At the BLYP level, α-As (remark: it relaxed far from the starting structure; from a calculation that gave no moduli) shows an elastic constant C11 of 46.1 GPa, an elastic constant C12 of 8.6 GPa, an elastic constant C13 of 0.0 GPa, an elastic constant C33 of 0.1 GPa, an elastic constant C44 of 0.0 GPa and an elastic constant C66 of 18.8 GPa. Experimentally, As (R-3m) has a C11 of 130 GPa (trigonal, single crystal, 298 K), a C12 of 30.3 GPa (trigonal, single crystal, 298 K), a C13 of 64.3 GPa (single crystal, ultrasonic pulse echo), a C33 of 58.7 GPa (single crystal, ultrasonic pulse echo), a C44 of 22.5 GPa (single crystal, ultrasonic pulse echo) and a C66 of 50 GPa (single crystal, ultrasonic pulse echo).

At the SevenNet-0 (machine-learned potential) level, cubic AuCuSn (F-43m, no. 216) shows an elastic constant C11 of 72.32 GPa, an elastic constant C12 of 83.64 GPa and an elastic constant C44 of 1.96 GPa.

At the BEEF-vdW level, CsKSbH (P3m1) shows an elastic constant C11 of 16.41 GPa, an elastic constant C12 of 6.79 GPa, an elastic constant C13 of 2.09 GPa, an elastic constant C33 of 10.25 GPa and an elastic constant C44 of 0.84 GPa.

At the DFT (PBEsol) level, ReRuFeAl (F-43m) (on the lattice of MnRuFeAl) (remark: doubtful) shows an elastic constant C11 of 389.4 GPa.